Fe3Pt5 in P2/m, Al substituting for Pt (site 4 of 4), 1 in 20
functional: PBEsol
unit cell dimension a: 5.400 angstrom
unit-cell edge length b: 3.782 angstrom
length of lattice vector c: 5.414 angstrom
mean distance between the dopant and its 12 nearest neighbours: 2.680 angstrom
lattice volume change on a per-atom basis: -0.410 %

In2SnC in P63/mmc
functional: LDA
density of states within about 0.2 eV of the Fermi energy: 0.273 states/eV per atom

K2Sc2NpS6 in C2/m
functional: r²SCAN+rVV10
EFG tensor eigenvalue Vzz for K: -2.06 ×10²¹ V/m²
EFG asymmetry parameter η at the K site: 0.01
magnitude of the K quadrupole coupling constant: 3.01 MHz
max. NQR freq. (K): 1.50 MHz
EFG tensor eigenvalue Vzz for Sc: 0.45 ×10²¹ V/m²
EFG asymmetry parameter η at the Sc site: 0.37

Mg3Ga2S6 (10-11) in R3, top layer half a plane of Ga, then S, from the bulk band edges
functional: r²SCAN
CBM depth below vacuum: 4.2 eV

TiN (001) coating on corundum-type In2O3 (11−20)
functional: r²SCAN+rVV10
vertical distance across the interface: 1.87 angstrom

Ti8Se3 in C2/m
functional: r²SCAN
3d orbital population per Ti atom (occupied states): 3.0
DOS-weighted average of E − EF over occupied Ti 3d states: -1.46 eV
4p orbital population per Se atom (occupied states): 4.5
DOS-weighted average of E − EF over occupied Se 4p states: -5.70 eV

In3GaAl2N6 in Pm, Pm order with 50% unlike pairs
functional: DD-RSH-CAM
calculated energy gap: 2.0 eV

CaMg3O4 in Cmmm
functional: r²SCAN
frequency of the highest phonon mode: 682 cm-1
highest LO phonon frequency at Γ: 682 cm-1
⟨ωph⟩: 358 cm-1
Debye temperature ΘD based on the mean phonon frequency ⟨ω⟩: 688 K
largest phonon DOS gap: 0 cm-1
E_ZPE: 66.7 meV atom⁻¹

layered hexagonal MgMoN2, +3% biaxial strain in (0001), no Poisson relaxation
functional: LDA
remark: doubtful: the gap is so narrow that the bands may be inverted
hole effective mass (harmonic mean over directions): 0.393 m_e

CdTe, As-for-Te substitution adjacent to a Cd vacancy defect
functional: HSE06
remark: the host may rearrange around As_Te–v_Cd(0); As_Te–v_Cd can rearrange into a lower defect
association energy (neutral pair from neutral constituents, positive if bound): 0.83 eV

gray As, (0001) biaxial strain, ε = +2.4%
functional: r²SCAN+rVV10
average volume per atom: 22 Å³ per atom
expt.: unstrained As (R-3m): volume 21.53 Å³/atom (diffraction)

HfMnAl5 in P4/mmm
functional: r²SCAN
CIELAB lightness L*: 79
CIE 1976 a* coordinate: 2
b*: 5
CIE 1976 a,b chroma: 5

DyCoH6 in R-3m
functional: r²SCAN
average volume per atom: 7 Å³ per atom

H3F2 in P1
functional: HSE06+D3(BJ)
calculated minimum vertical band gap: 10.38 eV

PbTcF6 in C2/m
functional: r²SCAN
ΔE_hull: 0.0 meV atom⁻¹
atomization energy per atom: 4.31 eV atom⁻¹
crystallographic density Dx: 4.72 g/cc
spin-orbit-corrected formation energy per atom: -2.463 eV atom⁻¹

minrecordite CaZn(CO3)2, Li-for-Zn substitution, in the growth environment that most promotes this defect
functional: r²SCAN with HSE06 band edges
remark: further charges may be stable
midgap formation energy: -0.46 eV

TaRh3 in P63/mmc
functional: MACE-MPA-0 (machine-learned potential)
remark: without LO-TO splitting
highest phonon wavenumber at q = 0 (without LO–TO splitting): 249 cm-1

Ti4O3N2 in P3
functional: r²SCAN
max. atomic moment: 0.63 μB
net magnetization: 0.01 T
spin polarization ratio at the Fermi energy (absolute value): 35 %
ferromagnetic stabilization energy relative to the lowest competing magnetic order: 14 meV per magnetic atom

Mo3Ir in Pm-3n, Ga-for-Ir substitution, 1 out of 8
functional: r²SCAN
unit cell dimension a: 4.964 angstrom
mean distance between the dopant and its 12 nearest neighbours: 2.750 angstrom
lattice volume change on a per-atom basis: -0.229 %

Nb4NiP in P4/mcc
functional: r²SCAN
maximum phonon energy: 47 meV

MoCo2Pt in I-4m2
functional: OFR2
calculated energy gap: 0.0 eV

Sc4Ni3Ru (104) in P4/mmm
functional: r²SCAN
Ead (intact H2S, r2SCAN): -1.09 eV

Tl2GeI2Cl2 in I4/mmm
functional: HSE06
calculated energy gap: 1.9 eV

TlPb2F5 in I4/mmm, on the lattice of CsPb2F5
functional: PBEsol
calculated minimum vertical band gap: 3.557 eV